Simulation summary

## InGaN$_{2}$ (P$\bar{4}$m2), ε = +2.4% along [001], all other strain components zero
HSE06@PBE results
calculated E$_{g}$: 1.20 eV
measured: In0.5Ga0.5N (alloy, wurtzite, P63mc): band gap = 1.75 eV (film, 295 K, optical absorption)

## Ca$_{3}$InAs$_{3}$ (Pnma)
r²SCAN+rVV10 results
net magnetic moment μ: 0.00 Bohr magnetons per atom

## lithium calcium germanate (Li$_{2}$CaGeO$_{4}$) (I$\bar{4}$2m)
PET-OMAD-S (machine-learned potential) results
average lattice thermal conductivity at 300 K: 6.370 W/(m K)
κ$_{ph}$(300 K) perpendicular to the c axis: 7.361 W/(m K)
κ$_{L}$ along the c axis at 300 K: 4.388 W/(m K)
mean phonon thermal conductivity κ$_{ph}$ at 300 K, excluding phonon-isotope scattering: 6.473 W/(m K)

## AlGaAs$_{2}$ (P$\bar{4}$m2)
DFT-PBEsol results
remark: doubtful
static dielectric constant: 13.7

## MgAgSn (F$\bar{4}$3m)
DFT (LDA) results
compression modulus: 72 GPa

## MoSeTe (P6$_{3}$mc)
r²SCAN+rVV10 results
volume per atom: 23.0 A^3/atom

## HfZrCAs (P3m1)
SevenNet-l3i5 (machine-learned potential) results
remark: doubtful: it relaxed to a cell whose proportions differ from the given one's by over 8%
lowest q = 0 optical phonon frequency ν$_{opt}$ (minus sign if imaginary): 120.6 cm-1

## La$_{5}$As$_{2}$Te (I4/mcm)
DFT-PBE results
maximum magnetic moment on an individual atom: 0.06 Bohr magnetons
spontaneous magnetization: 0.04 T
abs((N_↑ − N_↓)/(N_↑ + N_↓)) at E$_{F}$: 12 %

## MgZnO$_{2}$ (Pna2$_{1}$)
DFT-r2SCAN results
largest squared coupling factor of the longitudinal thickness mode: 14.4 %
maximum longitudinal piezoelectric coefficient d$_{33}$: 15.8 pC/N
maximum longitudinal piezoelectric constant e$_{33}$: 1.45 C/m2
maximum effective transverse piezoelectric coefficient e$_{31}$,f: 1.45 C/m2
g$_{33}$,max: 158.0 mV m/N
maximum piezoelectric energy-harvesting FOM (e$_{31}$,f)²/(ε_0ε_r): 26.5 GPa

## HfTiSSe$_{3}$ (P3m1), neutral titanium self-interstitial (Ti$_{i}$), 24-atom supercell, referenced to the pure elements
PBE+D3(BJ) results
formation energy E$_{f}$: -1.77 eV

## gallium monosulfide (GaS), isolated sheet, untwisted bilayer, S facing a hollow of the other layer
PBE+D3(BJ) results
interlayer binding energy of the bilayer: 0.279 J/m2

## SbAl$_{3}$As$_{4}$ (P$\bar{4}$3m)
DFT-PBEsol results
lowest q = 0 optical phonon frequency ν$_{opt}$ (minus sign if imaginary): 33.03 cm-1